Calculated properties

| crystal | symmetry | case | theory | remark | computed electronic band gap [eV] | experiment |
|---|---|---|---|---|---|---|
| A15 Cr3Rh | - | shear strain of +3% between the [110] and [001] directions | PBEsol | - | 0.00 | unstrained Cr3Rh (A15, Pm-3n): band gap 0 eV (a metal, no gap) |
| MgAl4As4Te | Pca21 | - | HSE06 | - | 2.30 | - |
| TbErGeBr2 | P3m1, #156 | - | HSE06 | 4f levels left out | 0.41 | - |
| BeCdSn2As4 | I-42m, #121 | - | HSE06 | - | 0.67 | - |
| ordered Hf0.5Ti0.5Si | Pmc21, #26 | - | HSE06 | - | 0.00 | - |
| CaAl2Se4 | I422, #97 | - | HSE06 | - | 3.74 | - |
| ordered Ge0.25Si0.75 | P-4m2, #115 | - | MN15 | - | 2.20 | - |
| V2Sn2S7Se | P3m1 | - | PBEsol+SOC | - | 0.00 | - |
| CrCo3 | Pm-3m, #221 | - | OFR2 | doubtful: the cell isn't fully relaxed | 0.00 | - |
| SmErO3 | Pnma, #62 | - | r2SCAN+rVV10 | 4f levels left out | 5.41 | - |
| Sr2Pb | Cmce, #64 | - | HSE06 | - | 0.00 | - |
| Rh4PtB2 | Ima2, #46 | - | r²SCAN | - | 0.00 | - |
| magnesium boronitride (Mg3BN3) | P4/mmm, #123 | - | HSE06 | - | 1.36 | - |
| AgCr4MnSe8 | F-43m | -2.4% biaxial strain in the (001) plane, other dimensions held | HSE06 | - | 0.00 | - |
| Pt8Cu | I4/mmm, #139 | - | HSE06 | - | 0.00 | - |
| KMn2VCl8 | C2/m, #12 | - | r2SCAN+U+rVV10 | - | 1.50 | - |
| Ruddlesden–Popper Sr3Ti2O7 | - | - | r2SCAN+D4 | - | 2.36 | band gap 3.22 eV (powder, photoelectrochemical photocurrent spectrum) |
| BiMoO4 | Pnc2, #30 | - | HSE06 | - | 1.32 | - |
| Li2MgN2H2 | Pbcn | - | HSE06 | - | 3.78 | - |
| La2ScGa2 | C2/m, #12 | - | r²SCAN | - | 0.00 | - |
| SrHgGeSe4 | Ama2, #40 | - | r2SCAN0 | - | 2.99 | optical gap 2.42 eV (at an unstated temperature) |
| Cu3AsSe2S2 | Fmm2, #42 | - | HSE06 | - | 0.11 | - |
| NiTi | P-3, #147 | shear strain of +2.25% between the [0001] and [1-100] directions | optPBE-vdW | - | 0.00 | unstrained NiTi (phase not stated): band gap 0 eV (metallic, no gap) |
| Ba4Nb2O9 | P-62m | - | HSE06 | - | 4.92 | - |
| BaAgAuTe2 | Cmme, #67 | - | HSE06 | - | 1.12 | - |
| Ba2AuSnSe5 | Cmc21 | - | HSE06 | - | 0.00 | - |
| AlB2-type magnesium diboride | - | +3% uniaxial deformation along [11-20], cell otherwise fixed | HSE06 | - | 0.00 | unstrained MgB2 (P6/mmm): band gap 0 eV (a metal, no gap) |
| cubic potassium metatantalate | - | under biaxial strain of +2% in the (110) plane | LDA | - | 1.81 | unstrained KTaO3 (Pm-3m): band gap 3.42 eV |
| Al5As3S3 | Pna21 | - | an optimally tuned hybrid with spin-orbit coupling | - | 3.68 | - |
| NaLi6BiO6 | R-3m, #166 | - | HSE06 | - | 3.05 | - |
| C4H14MoN2S4 | P-1, #2 | - | r2SCAN+rVV10 | - | 2.23 | - |
| Cu3I2Cl | Imm2, #44 | - | r2SCAN+rVV10 | - | 1.34 | - |